Calculated properties

## chalcopyrite copper indium ditelluride
hybrid DFT (HSE06) results
calculated widest DOS gap near the Fermi level E$_{F}$: 1.038 eV
calculated highest occupied to lowest unoccupied eigenvalue gap: 1.038 eV
experiment: band gap 0.98 eV (chalcopyrite)

## orthorhombic perovskite lanthanum gallium oxide
RS-DDH results
calculated widest DOS gap near the Fermi level E$_{F}$: 5.865 eV
calculated highest occupied to lowest unoccupied eigenvalue gap: 5.865 eV
experiment: band gap 4.4 eV

## Pb$_{7}$Se$_{4}$Te$_{3}$ (space group Cm), S$_{Se}$ (site 4 of 4), 1 in 12
hybrid DFT (HSE06) results
calculated widest DOS gap near the Fermi level E$_{F}$: 0.780 eV
calculated highest occupied to lowest unoccupied eigenvalue gap: 0.780 eV

## Zn$_{2}$OS (space group I$\bar{4}$2d), Cl$_{O}$, 1 in 10
DFT (r2SCAN) results
calculated widest DOS gap near the Fermi level E$_{F}$: 1.717 eV
calculated highest occupied to lowest unoccupied eigenvalue gap: 0.000 eV
experiment: ZnO0.5S0.5 (alloy): band gap 2.6 eV (films by pulsed laser deposition and ALD)